{"formula": "Al8Mn4Yb", "sg": "I4/mmm, No. 139", "xc": "r²SCAN", "Yb 5d projected DOS at the Fermi level (states/eV per Yb atom)": 0.33, "Yb 4f projected DOS at the Fermi level (states/eV per Yb atom)": 1.54, "Mn 3d projected DOS at the Fermi level (states/eV per Mn atom)": 0.79, "Al 3p projected DOS at the Fermi level (states/eV per Al atom)": 0.20}
{"formula": "Mo2S3", "sg": "P21/m, No. 11", "observed": "volume 16.48 Å³/atom (diffraction)", "xc": "GFN1-xTB (tight binding)", "remark": "doubtful: it relaxed to a cell whose proportions differ from the given one's by over 8%", "volume per atom [Å³/atom]": 18.7}
{"formula": "Zn2CdRbKSe4", "sg": "Cm, No. 8", "xc": "GGA-PBEsol", "remark": "doubtful", "reciprocal of the direction-averaged inverse hole effective mass [m_e]": 0.711}
{"formula": "VNa3Te4", "sg": "R3m, No. 160", "case": "under 4.5 GPa pressure", "xc": "GGA-PBEsol", "volume per atom [Å³/atom]": 25.2}